First-principles data

Formula	Space group	Case	expt.	Method	Remark	Result
film of Cu(100) on AlGaAs2(001) [zincblende (100)]	-	-	-	r2SCAN+rVV10	this method failed a lab check: work of separation	work of separation 1.68 J/m^2
K2LiInAs2	Cmce	O atom occupying an As lattice site (O(As)), site 8f at 0 0.1 0.23	-	r2SCAN+rVV10 with HSE06 band edges	further charges may be stable	300 K emission peak width (FWHM) for capture of a VBM hole by the -1 charge state 0.35 eV
In3Al3P5Bi	P3m1	-	-	optB86b-vdW	-	mean density of states in a window of roughly ±0.4 eV centred on EF 0.157 states/eV per atom
monolayer MoS2 on Ti3C2Cl2	-	-	-	r2SCAN+rVV10	-	ideal work of separation (unrelaxed) 0.306 J/m^2; height of the monolayer above the substrate surface 3.191 Å; WF of the contact 4.537 eV; vacuum level (VL) shift due to the added sheet 0.180 eV
sodium ditellurite (Na2Te2O5)	C2/c	Na on the Te site (Na(Te)), site 8f at 0.06 0.5 0.18	-	r2SCAN with HSE06 band edges	further charges may be stable	(1+/1-) level relative to the valence band maximum 1.32 eV; (1+/1-) level's depth below the conduction band minimum 2.77 eV; (2-/3-) level relative to the valence band maximum 3.01 eV; (2-/3-) level's depth below the conduction band minimum 1.08 eV
HfZrSnSe6	P312	-0.5% biaxial strain in the (0001) plane	-	rVV10	-	softest optical mode frequency at q = 0 (negative if unstable) 34.22 cm^-1
Pd5PtCu2	Pbam	-	-	r2SCAN meta-GGA	-	reflectivity (450 nm) 65 %; reflectivity (550 nm) 69 %; reflectivity (633 nm) 71 %; reflectivity (650 nm) 72 %
InGaAs2(001) [zincblende (100)]/ZnGeAs2(100) stack, fit 3	-	-	-	HSE06 hybrid DFT	not checked against measurements	valence band offset of InGaAs2 with respect to ZnGeAs2 -0.03 eV; conduction band offset of InGaAs2 with respect to ZnGeAs2 -0.49 eV
MgAl2Se2S2	R-3m	at 300 K	-	r2SCAN+rVV10	-	median mean free path of heat-carrying phonons 62 nm; median group velocity vg of the heat carriers 2.7 km/s; median phonon lifetime (heat-carrying modes) 20 ps
Y3Pt4Al2	C2/m	-	-	r2SCAN meta-GGA	-	Fermi-level density of states 0.51 per eV per atom
Sr2GaMoO6	P2_1/c	-	-	r2SCAN+U	-	pressure coefficient of the band gap dE_g/dP -7.1 meV/GPa; computed derivative of the band gap with respect to ln V 1.24 eV; relative change in magnetic moment per unit volumetric strain, (dM/M)/(dV/V) 0.30; bulk modulus B 175 GPa
amorphous Si57Y33Ta10 oxide	-	-	-	HSE06 hybrid DFT	a learned potential made the glass	computed band gap (tail states included) 5.758 eV
2H-aluminium nitride	-	complex of a Ge atom occupying an Al lattice site and a native N interstitial (Ge(Al)–N(i))	-	PBE0	the host may rearrange around Ge_Al–N_i(-4); Ge_Al–N_i(-4) may not be converged	Eb ((Ge(Al)-N(i))^{4-} from Ge(Al)^{1-} + N(i)^{3-}, energy cost of separating the pair) 0.54 eV
disodium disulfate (Na2S2O7)	P-1	-	-	r2SCAN meta-GGA	-	elastic modulus c45 -6.3 GPa; elastic modulus c46 0.0 GPa; elastic modulus c56 2.3 GPa
Na2YBiO4	P2/m	-	-	HSE06 hybrid DFT	-	computed VBM–CBM gap 3.11 eV
Li2BaGeS4	I-42m	-	band gap = 3.66 eV (powder)	r2SCAN meta-GGA	-	computed VBM–CBM gap 2.58 eV
Er3Ag3Ga8	Immm	-	-	r2SCAN meta-GGA	-	worst-axis resistivity scaling figure of merit ρ0 × λ 48.5 ×10⁻¹⁶ Ω m²
PbWF6	R-3	-	-	SevenNet-0 (machine-learned potential)	without LO-TO splitting	ω_max(Γ) 526 cm^-1
Tl3Mg2PaSe6	C2/m	-	-	r2SCAN+rVV10	-	electron effective mass 46.00 mₑ
ZrRhIrCu	Pmmm	-	-	r2SCAN meta-GGA	-	CIELAB lightness L* 81; a* 1; colour coordinate b* -2; metric chroma C*ab 2
MnSn	P6_3/mmc	-	-	r2SCAN meta-GGA	-	bulk elastic modulus 66 GPa
Sc3In2Te6	C2/m	-	-	r2SCAN+rVV10	-	elastic shear modulus 23.4 GPa; Young's modulus of elasticity 57.8 GPa; Poisson's ratio 0.23; D_calc 5.54 g cm⁻³; bulk modulus B 36.1 GPa; A^U 0.59
CaBiVO5	P21/c	-	-	r2SCAN shifted to the HSE06 gap	-	direct optical absorption onset E_onset at 1 μm⁻¹ 4.52 eV; computed absorption onset relative to the band gap 0.01 eV; direct optical absorption onset E_onset at 10 μm⁻¹ 4.59 eV; α_dir(589 nm) 0.00 per μm; ideal PCE at 0.5 μm absorber thickness (direct transitions only) 0.0 %
Ba3GaO	Pm-3m	-	-	r2SCAN meta-GGA	the magnetic order is undecided	largest atomic magnetic moment 0.32 μB; net magnetization 0.05 T; modulus of the electron spin polarization P(EF) 39 %; magnetic energy difference ΔE = E_other − EFM (lowest-energy other order) 4 meV per magnetic atom